DFT results

Crystal	Symmetry	System	observed	Functional	Remark	Result
inverse spinel FeGa2O4	Imma	-	-	r2SCAN+U	-	shear modulus 78 GPa; modulus of elasticity in tension 207 GPa
VSbO2	C2/m	-	-	r2SCAN+U	-	Drude plasma energy ħΩ_p 6.30 eV; r.m.s. Fermi speed 8.53 ×10⁵ m/s; interconnect figure of merit ρλ 14.1 ×10⁻¹⁶ Ω m²; smallest principal plasma frequency 1.33 eV; largest principal value of ω_p 7.69 eV; product of resistivity and electron mean free path along the most favourable axis 9.68 ×10⁻¹⁶ Ω m²
Y2Ni15Cu2	R-3m	(0001) surface	-	r2SCAN	-	surface formation energy 2.09 J/m²
RbTl(SO4)2	R32	conduction electrons	-	HSE06 with spin–orbit coupling	-	maximum PF/τ at room temperature 3.7 ×10¹⁰ W/(m K² s); maximum PF/τ at 600 K 5.2 ×10¹⁰ W/(m K² s); maximum PF/τ at 900 K 4.7 ×10¹⁰ W/(m K² s)
MgVO3	Cmcm	-	-	r2SCAN+U	-	bulk modulus B 120 GPa
dolomite CaMgC2O6	R-3	-	highest zone-centre phonon 1441 cm⁻¹ (295 K, Raman)	r2SCAN	without LO-TO splitting	highest phonon wavenumber at q = 0 (without LO–TO splitting) 1453 1/cm
Ag5(AsO4)F2	Amm2	-	-	r2SCAN	-	volume per atom 14.5 Å³/atom
LaYIr2Ga2	P-3m1	-	-	r2SCAN	-	L* (CIELAB colour) 80; color coordinate a* -3; b* coordinate in CIELAB colour space 4; chroma in the CIE L*a*b* colour space 6